Simulation summary

Compound; Space group; Case; Theory; Remark; Volume [Å³ per atom]; observed
Zn2MoO4; C2/c; uniaxial [010] strain of +1.2%; r²SCAN; -; 13.4; -
MnBr2; P-3m1; -; r²SCAN+D3; D3 may have made this false; 26.6; -
Zn3ZrO5; Pc; NM calculation; r²SCAN; -; 11.6; -
K3I2Br; P-3m1; -; r²SCAN; -; 41.6; -
CsNpZrTe5; Pmma; -; r²SCAN+rVV10; -; 35.2; -
Cs3Ge9(NH3)2; P2_1/c; -; r²SCAN; -; 24.3; -
ζ-Fe2N-type CV2; -; -; GFN1-xTB (tight binding); -; 11.1; volume 10.99 Å³/atom (diffraction)
Li3CoMnAlMo2O8; C222; -; r²SCAN+U; -; 9.7; -
ScAl3N4; P3m1; (0001)-plane biaxial strain: +1%; r²SCAN; -; 11.5; -
CdSnZn2Te4; I-4; +0.75% biaxial strain in the (001) plane; PBEsol; -; 33.3; -
Ge2TeSe6; C2/m; -0.8% biaxial strain in the (010) plane; rev-vdW-DF2; -; 24.2; -
Li2MgPuO4; I-4m2; -; r²SCAN; -; 10.9; -
HoAgTe2; P-42_1m; -; HSE06; -; 29.5; -
LiBiSSe; R3m; -; r²SCAN; -; 22.9; -
Nb5N6; P6_3/mcm; -; r²SCAN; -; 11.1; volume 11.02 Å³/atom (diffraction)
AgAuC2N2S2; Pmn2_1; -; HISS; -; 21.6; -
Mg3RhCu2; P-3m1; -; r²SCAN+D3(BJ)-ATM; -; 14.8; -
Fe2NiRhGe8; Immm; -; r²SCAN; -; 17.5; -
La3AlO6; Cmc2_1; -; r²SCAN; -; 15.6; -
SrHN; Pnma; -; r²SCAN+D3(BJ); -; 13.6; -
Sr2CaRhS6; P21/c; -; PET-OMat-S (machine-learned potential); -; 22.8; -
TmAl2Ge2; P-3m1; -; r²SCAN; -; 20.2; -
CrNiF6; R-3; -; r²SCAN0; -; 11.6; -
CsYGeSe3; P2_1/m; -; r²SCAN+rVV10; -; 32.2; -
PdAu4Al; Amm2; -; PBEsol; -; 16.1; -
K3NaZn12O14; Pm; -; r²SCAN+rVV10; -; 12.8; -
NiSi; C2/c; -; PBEsol; -; 11.2; NiSi (Pnma): volume 12.09 Å³/atom (diffraction)
ZrPd2Au; I4/mmm; at 5 GPa; EAM (force field); -; 17.3; -
Al10Si2O19; Pm; -; r²SCAN+rVV10; -; 11.1; -
TiNi3Au2; Cmmm; -; BEEF-vdW; -; 14.1; -
In5As2Sb3; R3m; -; MACE-MPA-0 (machine-learned potential); -; 33.6; -
15R-SiC; -; (11-20)-plane biaxial strain: -0.8%; non-SCC DFTB (tight binding); -; 10.4; unstrained SiC (P3m1): volume 10.33 Å³/atom (diffraction)